- Cd2ZnSeTe2 in I-4m2: Stillinger-Weber (force field) elastic stiffness c44 25.21 GPa, ν (Hill average) 0.299, isotropic aggregate VP 3.695 km/s, transverse acoustic velocity vT in polycrystalline form 1.977 km/s, Debye temperature derived from elastic moduli 211.8 K
- Hf2RuC in P6_3/mmc: MACE-MPA-0 (machine-learned potential) elastic stiffness c44 51.74 GPa, ν (Hill average) 0.305, isotropic aggregate VP 4.522 km/s, transverse acoustic velocity vT in polycrystalline form 2.395 km/s, Debye temperature derived from elastic moduli 321.9 K
- NbW2CN2 in P-6m2: PET-OMat-S (machine-learned potential) elastic stiffness c44 203.0 GPa, ν (Hill average) 0.235, isotropic aggregate VP 7.037 km/s, transverse acoustic velocity vT in polycrystalline form 4.143 km/s, Debye temperature derived from elastic moduli 620.8 K
- Mg2HgSSe2 in I-4m2: PET-OMat-S (machine-learned potential) elastic stiffness c44 23.82 GPa, ν (Hill average) 0.340, isotropic aggregate VP 3.897 km/s, transverse acoustic velocity vT in polycrystalline form 1.917 km/s, Debye temperature derived from elastic moduli 214.2 K
- Ti in P6/mmm, at 3 GPa: PET-OMAD-S (machine-learned potential) elastic stiffness c44 42.19 GPa, ν (Hill average) 0.300, isotropic aggregate VP 6.298 km/s, transverse acoustic velocity vT in polycrystalline form 3.365 km/s, Debye temperature derived from elastic moduli 443.9 K [lab value: Ti (P6/mmm) at ambient pressure: C44 = 70.5 GPa (300 K, measured polycrystal stiffness); Ti (P63/mmc) at ambient pressure: Poisson's ratio = 0.32 (298 K), longitudinal speed of sound = 6.1 km/s (isotropic), transverse speed of sound = 3.125 km/s (polycrystal, 295 K); Ti (phase not stated) at ambient pressure: Debye temperature = 420 K (calorimetric, from low-temperature heat capacity)]
- ordered In0.25Ga0.75Sb in P-4m2: LDA elastic stiffness c44 35.44 GPa, ν (Hill average) 0.275, theoretical Vickers hardness (Hv, empirical model) 4.223 GPa, isotropic aggregate VP 3.944 km/s, transverse acoustic velocity vT in polycrystalline form 2.197 km/s, Debye temperature derived from elastic moduli 236.9 K
- MoSiC2 in P-4m2: SevenNet-0 (machine-learned potential) elastic stiffness c44 25.99 GPa, ν (Hill average) 0.408, isotropic aggregate VP 6.683 km/s, transverse acoustic velocity vT in polycrystalline form 2.631 km/s, Debye temperature derived from elastic moduli 392.1 K
- MnCu3 in Pm-3m: PBE (remark: not the ground state) elastic stiffness c44 77.02 GPa, largest on-site spin moment 3.612 μB, ν (Hill average) 0.329, isotropic aggregate VP 4.829 km/s, transverse acoustic velocity vT in polycrystalline form 2.436 km/s, Debye temperature derived from elastic moduli 347.8 K
- Cd3Hg3S5Se in P3m1: Stillinger-Weber (force field) elastic stiffness c44 27.06 GPa, ν (Hill average) 0.292, isotropic aggregate VP 4.015 km/s, transverse acoustic velocity vT in polycrystalline form 2.176 km/s, Debye temperature derived from elastic moduli 245.8 K
- Ta2WCN2 in P-6m2: PET-MAD-S 1.6 (machine-learned potential) elastic stiffness c44 164.6 GPa, ν (Hill average) 0.231, isotropic aggregate VP 5.893 km/s, transverse acoustic velocity vT in polycrystalline form 3.486 km/s, Debye temperature derived from elastic moduli 519.7 K
- ordered In0.5Ga0.5O in R-3m: PET-OMAD-S (machine-learned potential) elastic stiffness c44 58.04 GPa, ν (Hill average) 0.255, isotropic aggregate VP 5.765 km/s, transverse acoustic velocity vT in polycrystalline form 3.305 km/s, Debye temperature derived from elastic moduli 467.9 K
- ordered Sc0.5In0.5N in P4/mmm: MACE-MPA-0 (machine-learned potential) elastic stiffness c44 119.7 GPa
- CdInGaTe4 in I-4: PET-OMAD-S (machine-learned potential) elastic stiffness c44 21.51 GPa, ω_max(Γ) of the simulation cell 208.4 cm-1, enthalpy of mixing ΔH_mix from the I-4 end members CdIn2Te4 and CdGa2Te4 -4.028 meV per atom, ν (Hill average) 0.244, isotropic aggregate VP 2.894 km/s, transverse acoustic velocity vT in polycrystalline form 1.683 km/s
- HfSiSe in P4/nmm: PBEsol elastic stiffness c44 99.09 GPa, ν (Hill average) 0.222, isotropic aggregate VP 5.179 km/s, transverse acoustic velocity vT in polycrystalline form 3.096 km/s, Debye temperature derived from elastic moduli 392.3 K
- half-Heusler TaFeSb in F-43m: PBEsol elastic stiffness c44 80.89 GPa, ν (Hill average) 0.287, isotropic aggregate VP 5.243 km/s, transverse acoustic velocity vT in polycrystalline form 2.865 km/s, Debye temperature derived from elastic moduli 369.8 K
- TiAl2 in Fm-3m: PBE elastic stiffness c44 7.72 GPa, ν (Hill average) 0.446, isotropic aggregate VP 5.377 km/s, transverse acoustic velocity vT in polycrystalline form 1.673 km/s, Debye temperature derived from elastic moduli 209.2 K
- Ba in Im-3m, at 1.5 GPa: PBEsol elastic stiffness c44 13.24 GPa, ν (Hill average) 0.257, isotropic aggregate VP 2.263 km/s, transverse acoustic velocity vT in polycrystalline form 1.294 km/s, Debye temperature derived from elastic moduli 115.4 K [lab value: Ba (Im-3m) at ambient pressure: C44 = 9.5 GPa (300 K, inelastic neutron scattering), longitudinal speed of sound = 2080 m/s, or 2.08 km/s (295 K), transverse speed of sound = 1.28 km/s, Debye temperature = 110 K (approximate value); Ba (bcc, Im-3m) at ambient pressure: Poisson's ratio = 0.28]
- Hf in Fm-3m: PBEsol elastic stiffness c44 66.37 GPa, ν (Hill average) 0.311, isotropic aggregate VP 3.540 km/s, transverse acoustic velocity vT in polycrystalline form 1.855 km/s, Debye temperature derived from elastic moduli 222.3 K [lab value: Hf (P63/mmc): longitudinal speed of sound = 3.86 km/s (ultrasonic); Hf (hcp, P63/mmc): Poisson's ratio = 0.26 (298 K), transverse speed of sound = 2000 m/s; Hf (phase not stated): Debye temperature = 262 K (4.62 K, calorimetric)]
- BAlSb2 in R3m: PET-OMAD-S (machine-learned potential) elastic stiffness c44 33.25 GPa, ν (Hill average) 0.265, theoretical Vickers hardness (Hv, empirical model) 5.485 GPa, isotropic aggregate VP 4.746 km/s, transverse acoustic velocity vT in polycrystalline form 2.683 km/s, Debye temperature derived from elastic moduli 311.8 K
- ordered CoGe0.25Si0.75 in R3: PET-OMAD-S (machine-learned potential) elastic stiffness c44 107.0 GPa, ν (Hill average) 0.283, isotropic aggregate VP 6.921 km/s, transverse acoustic velocity vT in polycrystalline form 3.808 km/s, Debye temperature derived from elastic moduli 570.3 K
- B2NP in P-4m2: PET-MAD-S 1.6+D3(BJ) (machine-learned potential) elastic stiffness c44 244.4 GPa, ν (Hill average) 0.165, theoretical Vickers hardness (Hv, empirical model) 31.12 GPa, isotropic aggregate VP 12.59 km/s, transverse acoustic velocity vT in polycrystalline form 7.973 km/s, Debye temperature derived from elastic moduli 1278 K
- AgCuAl3 in P3m1: SevenNet-l3i5 (machine-learned potential) elastic stiffness c44 18.02 GPa, ν (Hill average) 0.409, isotropic aggregate VP 4.607 km/s, transverse acoustic velocity vT in polycrystalline form 1.810 km/s, Debye temperature derived from elastic moduli 238.9 K
- AgInSn in R3m: PBEsol elastic stiffness c44 0.92 GPa
- Al5Sb4Bi in R3m: PET-OMat-S+D3(BJ) (machine-learned potential) elastic stiffness c44 24.19 GPa, ν (Hill average) 0.276, isotropic aggregate VP 4.352 km/s, transverse acoustic velocity vT in polycrystalline form 2.420 km/s, Debye temperature derived from elastic moduli 259.1 K